| Formula | Space group | Case | Functional | Remark | Volume [Å³ per atom] | observed |
|---|---|---|---|---|---|---|
| RhNb2O7 | P42/mnm | - | r2SCAN+rVV10 | - | 11.7 | - |
| tetragonal Ge1 Mg4 Mn4 Si3 | I4mm | +0.5% axial strain in the [110] direction | r2SCAN+rVV10 | not the ground state | 15.8 | - |
| cubic Mg1 S4 Zn3 | P-43m | - | HISS | - | 20.3 | - |
| MgxTb1−xS (x = 0.733) | Fm-3m | random mixed crystal | r2SCAN | - | 18.8 | - |
| Ga3Al2Bi5 | C2 | - | HSE06 | - | 32.1 | - |
| rhombohedral Sb1 Sc3 Se2 Te4 | R3m | - | SevenNet-l3i5+D3(BJ) (machine-learned potential) | - | 27.5 | - |
| monoclinic Ni1 O7 P2 Sr1 | P21/c | - | r2SCAN+U | - | 12.6 | volume = 12.49 Å³/atom (diffraction) |
| GexZn1−xTe (x = 0.933) | R3m | random mixed crystal | r2SCAN+rVV10 | - | 27.2 | - |
| tetragonal Mg1 Pt1 Sc1 | I4mm | - | LDA | - | 17.7 | - |
| orthorhombic Cl1 Cr2 I1 Se2 | Pmm2 | biaxially strained by +3% in the (001) plane | r2SCAN+rVV10 | - | 25.1 | - |
| cubic Co4 Rh1 Ti1 | F-43m | - | MACE-MPA-0 (machine-learned potential) | - | 12.3 | - |
| Y3Cr5O12 | Ia-3d | - | SevenNet-0 (machine-learned potential) | - | 12.2 | - |
| trigonal Eu1 Mn2 O3 | P-3m1 | - | r2SCAN+U | - | 12.5 | - |
| tetragonal Cu1 Sc2 Ti1 | P4/mmm | -1% axial strain in the [001] direction | PBEsol | - | 18.1 | - |
| tetragonal As4 Be1 Cd1 Ge2 | I-4 | -1% axial strain in the [001] direction | PET-OMat-S (machine-learned potential) | - | 23.2 | - |
| rhombohedral Ca5 Ni2 S12 Sr3 | R32 | biaxially strained by -0.8% in the (11-20) plane | PBEsol | - | 21.0 | - |
| Li5NiCo3Si3O12 | Pc | - | r2SCAN+U | - | 10.3 | - |
| tetragonal B1 In1 Sb2 | P-4m2 | -2% axial strain in the [100] direction | r2SCAN+D4 | - | 25.3 | - |
| Pt2CuAg5 | I4/mmm | - | HSE12 | - | 16.2 | - |
| tetragonal Ag3 Rh1 Zn4 | P4/mmm | - | r2SCAN | - | 14.9 | - |
| orthorhombic Rh2 Ti1 | Cmmm | biaxially strained by +0.5% in the (001) plane | BLYP | - | 15.3 | - |
| monoclinic C38H22 | P21/c | - | r2SCAN+D4 | - | 10.3 | volume = 10.64 Å³/atom (173 K, diffraction) |
| cubic Co4 Cu1 Ta1 | F-43m | - | TM | - | 11.7 | - |
| Sn4Ge4SeS7 | P1 | - | r2SCAN+rVV10 | - | 23.2 | - |
| triclinic C11H11NO6 | P-1 | - | r2SCAN+rVV10 | - | 9.0 | - |
| monoclinic Cs3 La2 Se6 Tb1 | C2/m | - | r2SCAN+rVV10 | - | 34.5 | - |
| tetragonal Ca2 Cu1 N1 Sr1 | P4/mmm | - | PBEsol | - | 23.5 | - |
| monoclinic Co1 Ga1 Y1 | C2/m | - | r2SCAN | - | 18.8 | - |
| YAu3O6 | Pmmn | - | r2SCAN | - | 14.1 | - |
| tetragonal Ge4 Nb3 Ti1 Zr4 | I-42m | - | PBEsol | - | 18.0 | - |
| monoclinic Ca3 Ge4 Sr1 | Cm | +2% axial strain in the [100] direction | PBEsol | - | 25.3 | - |
| monoclinic Mo2 O11 P2 | P21/m | - | r2SCAN | - | 13.9 | Mo2 O11 P2 (Pnma): volume = 13.79 Å³/atom (diffraction) |